Computed values

FeMoO4 (No. 215)
functional: hybrid DFT (HSE06)
maximum local moment m_max: 3.36 Bohr magnetons
volume magnetization μ0M: 0.00 T
energetic preference for ferromagnetism over the lowest-lying alternative ordering: -9 meV per magnetic atom

CoSb3 skutterudite
functional: AM05
bulk modulus B0: 96 GPa
measured: bulk modulus = 90 GPa (skutterudite, 298 K, 99% dense)

WO2F2 (Cmcm)
functional: hybrid DFT (HSE06)
ion-clamped dielectric constant: 3.50
refraction index: 1.87
birefringence δ: 0.373
R (below Eg): 0.092
optical polarizability: 6.75 Å³ per formula unit

TiRh2Pt (No. 123)
functional: DFT (r2SCAN)
remark: metallic, and in good metals electrons carry most of the heat
ratio of bulk to shear moduli (K/G): 1.72
speed of longitudinal sound waves: 5.93 km s⁻¹
shear-wave speed cs: 3.40 km s⁻¹
average acoustic velocity: 3.77 km s⁻¹
Debye temperature: 463 K
glass limit of κ_lat: 1.2 W/(m·K)

Ca3Al2Si3O12 (Ia-3d)
functional: rev-vdW-DF2
longitudinal velocity of sound: 9.13 km s⁻¹
shear sound velocity: 5.35 km s⁻¹
Debye temperature: 806 K
measured: longitudinal speed of sound = 9.331 km/s (295 K, Voigt-Reuss-Hill average of measured elastic constants), transverse speed of sound = 5.43 km/s (grossular, 298 K, Voigt-Reuss-Hill average), Debye temperature = 816 K (single crystal, from elastic constants, mean sound speed from measured single-crystal elastic constants)

SrIrCl6 (No. 15), for T = 300 K
functional: r²SCAN+rVV10
lattice thermal conductivity κL: 0.73 W/(m·K)
isotopically pure lattice thermal conductivity: 0.74 W/(m·K)
lattice contribution to the thermal conductivity with 100 nm grains: 0.62 W/(m·K)
lattice thermal diffusivity αL: 0.46 mm²/s
CV/V: 1.59 MJ/(m³ K)
specific-heat-weighted anharmonic phonon linewidth in percent of frequency: 5.1

monoclinic HfO2 (P21/c), La on Hf's site next to Y on Hf's site
functional: hybrid DFT (HSE06)
metastable charge-state transition level (−/2−) referenced to the VBM: 1.00 eV
metastable charge-state transition level (−/2−) under the CBM: 4.68 eV

C20H10Br2N2 (No. 15)
functional: hybrid DFT (HSE06)
calculated energy band gap: 2.4 eV